Simulation summary

GGA-PBE run on CsCl-type ZnY finished: density of electronic states g(E) within roughly 0.2 eV on either side of the Fermi level = 1.135 states/eV per atom, Fermi velocity averaged over the Fermi surface = 3.025 10⁵ m/s, Hill-averaged shear modulus GH = 33.44 GPa, E_Hill = 84.81 GPa, elastic constant C11 = 91.00 GPa, elastic constant C12 = 45.90 GPa [lab value: C11 94 GPa, C12 46.5 GPa (single crystal, single-crystal measurement)]
GGA-PBE run on CuAl (Pm-3m), on the lattice of NiAl finished: density of electronic states g(E) within roughly 0.2 eV on either side of the Fermi level = 0.282 states/eV per atom, Fermi velocity averaged over the Fermi surface = 8.646 10⁵ m/s
WC run on Sn₂NiCo (No. 123) finished: density of electronic states g(E) within roughly 0.2 eV on either side of the Fermi level = 0.667 states/eV per atom, Fermi velocity averaged over the Fermi surface = 3.766 10⁵ m/s
DFT-LDA run on MoCu (P4/mmm) finished: density of electronic states g(E) within roughly 0.2 eV on either side of the Fermi level = 0.679 states/eV per atom, Fermi velocity averaged over the Fermi surface = 5.825 10⁵ m/s, Drude ħω_p (rms average over x, y and z) = 7.662 eV, free-carrier plasma energy in the ab plane = 8.785 eV, ωp ∥ c = 4.666 eV, product of resistivity and electron mean free path, averaged over directions = 5.952 10⁻¹⁶ Ω m²
PW91 run on AlAg (No. 194) finished: density of electronic states g(E) within roughly 0.2 eV on either side of the Fermi level = 0.343 states/eV per atom, Fermi velocity averaged over the Fermi surface = 8.660 10⁵ m/s
RPBE run on TiSiN (No. 119) finished: density of electronic states g(E) within roughly 0.2 eV on either side of the Fermi level = 0.749 states/eV per atom
r²SCAN run on ZrFe₂SrO₆ (No. 123), at 3 GPa finished: density of electronic states g(E) within roughly 0.2 eV on either side of the Fermi level = 0.344 states/eV per atom, spin polarisation in the vicinity of the Fermi level = -48.53 %, maximum spin magnetic moment on a single atom = 2.370 Bohr magnetons
GGA-PBEsol run on Cu (Fm-3m), (111) surface, 4.2 Å film finished: density of electronic states g(E) within roughly 0.2 eV on either side of the Fermi level = 0.336 states/eV per atom
GGA-PBEsol run on MoAlC₂ (No. 187) finished: density of electronic states g(E) within roughly 0.2 eV on either side of the Fermi level = 0.234 states/eV per atom, Fermi velocity averaged over the Fermi surface = 7.706 10⁵ m/s, Hill-averaged shear modulus GH = 91.20 GPa, E_Hill = 241.9 GPa, Drude ħω_p (rms average over x, y and z) = 5.817 eV, free-carrier plasma energy in the ab plane = 5.140 eV
GGA-PBE run on PdMgLiSb (No. 216) finished: density of electronic states g(E) within roughly 0.2 eV on either side of the Fermi level = 0.157 states/eV per atom, Fermi velocity averaged over the Fermi surface = 5.790 10⁵ m/s
GGA-PBE run on PtAlCu2 (I-4m2) finished: density of electronic states g(E) within roughly 0.2 eV on either side of the Fermi level = 0.348 states/eV per atom, Fermi velocity averaged over the Fermi surface = 7.951 10⁵ m/s
WC run on Mo2N (P42/mnm) finished: density of electronic states g(E) within roughly 0.2 eV on either side of the Fermi level = 0.724 states/eV per atom
WC run on β-Sn (No. 141), +2.4% biaxial strain in the (001) plane, other dimensions held finished: density of electronic states g(E) within roughly 0.2 eV on either side of the Fermi level = 0.508 states/eV per atom, Fermi velocity averaged over the Fermi surface = 12.60 10⁵ m/s, Drude ħω_p (rms average over x, y and z) = 8.916 eV, free-carrier plasma energy in the ab plane = 9.229 eV, ωp ∥ c = 8.255 eV, product of resistivity and electron mean free path, averaged over directions = 8.428 10⁻¹⁶ Ω m²
GGA-PBEsol run on IrV₃ (No. 223), on the lattice of Ti3Ir finished: density of electronic states g(E) within roughly 0.2 eV on either side of the Fermi level = 0.802 states/eV per atom
MS2 run on ZrHfCN (P4/mmm) finished: density of electronic states g(E) within roughly 0.2 eV on either side of the Fermi level = 0.224 states/eV per atom, Fermi velocity averaged over the Fermi surface = 8.850 10⁵ m/s
r²SCAN run on Ge₂SiC (No. 115), +1.5% biaxial strain in the (001) plane finished: density of electronic states g(E) within roughly 0.2 eV on either side of the Fermi level = 0.040 states/eV per atom, elastic strain energy = 4.785 meV per atom, half-trace of the in-plane stress tensor (compression negative) = 3.099 GPa
PW91 run on hcp Sc (P63/mmc) finished: density of electronic states g(E) within roughly 0.2 eV on either side of the Fermi level = 1.989 states/eV per atom, Fermi velocity averaged over the Fermi surface = 2.349 10⁵ m/s, Drude ħω_p (rms average over x, y and z) = 3.835 eV, free-carrier plasma energy in the ab plane = 3.129 eV, ωp ∥ c = 4.954 eV, product of resistivity and electron mean free path, averaged over directions = 8.873 10⁻¹⁶ Ω m²
vdW-DF-cx run on SrRh2P2 (I4/mmm) finished: density of electronic states g(E) within roughly 0.2 eV on either side of the Fermi level = 0.637 states/eV per atom
GGA-PBE run on hcp Y (P63/mmc) finished: density of electronic states g(E) within roughly 0.2 eV on either side of the Fermi level = 1.986 states/eV per atom
r²SCAN run on CaGe₂ (No. 139) finished: density of electronic states g(E) within roughly 0.2 eV on either side of the Fermi level = 0.447 states/eV per atom, Fermi velocity averaged over the Fermi surface = 5.894 10⁵ m/s
GGA-PBEsol run on LuH₂ (No. 225), on the lattice of LaH2 finished: density of electronic states g(E) within roughly 0.2 eV on either side of the Fermi level = 0.252 states/eV per atom, Fermi velocity averaged over the Fermi surface = 6.167 10⁵ m/s
GGA-PBEsol run on NiFe₄(100) surface (No. 12), 5.7 Å film finished: density of electronic states g(E) within roughly 0.2 eV on either side of the Fermi level = 1.074 states/eV per atom, spin polarisation in the vicinity of the Fermi level = -57.99 %, maximum spin magnetic moment on a single atom = 2.785 Bohr magnetons
DFT-LDA run on Ba (No. 229) finished: density of electronic states g(E) within roughly 0.2 eV on either side of the Fermi level = 1.276 states/eV per atom, Fermi velocity averaged over the Fermi surface = 4.014 10⁵ m/s, Hill-averaged shear modulus GH = 6.78 GPa, E_Hill = 16.69 GPa, elastic constant C11 = 14.02 GPa, elastic constant C12 = 8.51 GPa [lab value: shear modulus 4.86 GPa, Young's modulus 12.7 GPa (293 K, low reliability), C11 12.6 GPa (single crystal), C12 8 GPa (single crystal)]
GGA-PBEsol run on WHfTe₂Se₂, 2D slab finished: density of electronic states g(E) within roughly 0.2 eV on either side of the Fermi level = 0.562 states/eV per atom